Computed values

| Compound | Space group | System | Functional | Remark | Result | observed |
|---|---|---|---|---|---|---|
| K3Pb5ThF17 | P1 | (10-1) surface | r2SCAN meta-GGA | - | surface energy 0.31 J/m2 | - |
| C15H12BF4N3O | P-1 | - | r2SCAN+rVV10 shifted to the HSE06 gap | - | refractive index at long wavelengths 1.86; electronic permittivity 3.45; refractive index at 589 nm 1.97; birefringence at long wavelengths 0.579; birefringence at 589 nm 0.714; Abbe number 7.6 | - |
| cubic YSb(100) on cubic MgO(100) | - | - | r2SCAN+rVV10 with HSE06 band edges | this method failed a lab check: a barrier's change between two metals on one substrate | electron barrier 3.41 eV; hole barrier 3.29 eV | - |
| GeS | Cmcm | - | HSE06 hybrid DFT | - | electronic permittivity 16.9; refractive index 4.11; birefringence 1.543; reflectance below the gap 0.370; electronic polarisability 8.05 Å³ per formula unit | GeS (Pnma): electronic permittivity = 14.8 (along c), refractive index = 3.48 (at 589 nm) |
| Sr2ScNi3As4 | P-4m2 | - | r2SCAN meta-GGA | metallic, and in good metals electrons carry most of the heat | bulk over shear modulus 1.89; longitudinal sound speed 4.84 km/s; transverse sound speed 2.70 km/s; mean sound speed 3.00 km/s; Debye temperature 336 K; minimum lattice thermal conductivity 0.81 W/(m K) | - |
| In4PdSr | Cmcm | (1 1 2)-oriented surface, outermost layer In, subsurface Pd | r2SCAN meta-GGA | - | tensile surface stress averaged over directions 0.7 N/m | - |
| CrLiTe2 | P-3m1 | spins parallel | DFT-LDA | - | volume 21.7 Å³/atom | - |
| Mg2MnO6Sn | R3 | - | r2SCAN+U and HSE06 | - | largest shear thickness coupling k2 1.2 %; largest clamped film e31f 0.55 C/m²; largest harvesting figure 2.5 GPa | - |
| CSi7 | P-4m2 | - | GFN1-xTB (tight binding) | - | bulk modulus 107 GPa | - |
| GaInMgSe4 | I-4 | - | r2SCAN+rVV10 and r2SCAN | - | largest longitudinal e 0.24 C/m²; largest longitudinal d 4.8 pC/N; largest shear d 10.5 pC/N; size of hydrostatic d 0.0 pC/N; largest longitudinal g 60.3 mV m/N; largest thickness coupling k2 1.1 % | - |
| H4Na3Pd | Pmn21 | - | r2SCAN meta-GGA | - | permittivity at 633 nm (ε1) -0.87; permittivity at 633 nm (ε2) 4.5 | - |
| Na3AlV2O8 | P-3m1 | - | r2SCAN with spin–orbit coupling | - | valence spin splitting 0.00 meV; valence spin splitting coefficient α 0.00 eV Å; conduction spin splitting 0.00 meV; conduction spin splitting coefficient α 0.00 eV Å | - |
| Ba2SrIn3 | Cmmm | - | r2SCAN meta-GGA | - | states at the Fermi level per eV per atom of its element (Ba 5d) 0.46; states at the Fermi level per eV per atom of its element (Sr 4d) 0.35; states at the Fermi level per eV per atom of its element (In 5s) 0.048; states at the Fermi level per eV per atom of its element (In 5p) 0.61 | - |
| Co6Ge6Tb | P6/mmm | - | r2SCAN meta-GGA | - | reflectance (450 nm) 47 %; reflectance (550 nm) 47 %; reflectance (633 nm) 47 %; reflectance (650 nm) 46 % | - |
| Hf3AlB8 | P6/mmm | - | r2SCAN meta-GGA | - | absorption of a small sphere in water (400 to 700 nm) 13 μm²/μm³; absorption of a small sphere in water (700 to 1350 nm) 5.2 μm²/μm³ | - |
| hexagonal Sb2Te | P-3m1 | Cu as a dilute alloying solute | r2SCAN+rVV10 | it replaces Sb | heat of solution at saturation 0.07 eV; change of volume -13.7 Å³ per solute atom | - |